Simulation summary

* monoclinic W4Zn3MgO16 (No. 3): GW (G0W0@r2SCAN) calculated E_gap 4.75 eV
* γ-glycine (C2H5O2N): r2SCAN+rVV10 calculated E_gap 5.50 eV; vs observed: optical gap = 4.86 eV (UV-vis transmission)
* orthorhombic Nd3NS3 (No. 62): HSE06 (remark: 4f levels left out) calculated E_gap 2.02 eV
* NiPd (C2/m): HSE06 calculated E_gap 0.00 eV
* hexagonal Ni3Mo (No. 194): GAM calculated E_gap 0.00 eV
* tetragonal Zn6Sb (No. 123): r²SCAN calculated E_gap 0.00 eV
* orthorhombic SnCsH (No. 40): GW (G0W0@r2SCAN) calculated E_gap 1.47 eV
* rhombohedral Mn3MgI8 (No. 166): HSE06 calculated E_gap 3.39 eV
* orthorhombic Sr2Sb2O7 (No. 74), -2.4% biaxial strain in (001), no Poisson relaxation: PBEsol+D3(BJ) calculated E_gap 1.78 eV; vs observed: Sr2Sb2O7 (Imma): optical gap = 4.3 eV (from a Tauc plot, at an unstated temperature, by diffuse reflectance, on a powder)
* CsNaRe2O8 (P-3m1): HSE06 calculated E_gap 6.03 eV
* ZrS4Cl6 (P-1): r2SCAN+rVV10 calculated E_gap 1.57 eV
* orthorhombic NaAmC2O6 (No. 26): HSE06 calculated E_gap 3.20 eV
* 2H-WTe2 (P63/mmc): HSE06 calculated E_gap 1.15 eV; vs observed: WTe2 (1T' monolayer, Pmn21): band gap = 0.06 eV (monolayer, film, doped, ARPES)
* rhombohedral TcH6F12 (No. 148): HSE06 calculated E_gap 2.03 eV
* NaInSe2 (R-3m), on the r2SCAN structure: LC-ωPBE calculated E_gap 6.25 eV
* AlB2-type CaSi2: r²SCAN calculated E_gap 0.00 eV; vs observed: CaSi2 (6-layer polytype, R-3m): band gap = 0 eV (metallic, no gap)
* Al3IrNb2, (10-10) thin film, roughly 9 angstroms thick, using the ordered phase's crystallographic axes, outermost aluminum atoms replaced by gallium: HISS calculated E_gap 0.00 eV
* orthorhombic BiSr2GeS5 (No. 36): HSE06 calculated E_gap 0.00 eV
* tetragonal ZnMg3Y4 (No. 123): r²SCAN calculated E_gap 0.00 eV
* orthorhombic Al3Pt2Ir (No. 65), constrained to the IrCu2Al3 lattice: r2SCAN+rVV10 calculated E_gap 0.00 eV
* tetragonal YTl9Te6 (No. 87): r2SCAN+rVV10 calculated E_gap 0.68 eV
* CaZnMn(AsO4)2(OH)·H2O (P1): HSE06 calculated E_gap 3.48 eV
* MgNbN2 (I41/amd): HSE06 calculated E_gap 0.00 eV
* orthorhombic W2TaB4 (No. 71): LDA calculated E_gap 0.00 eV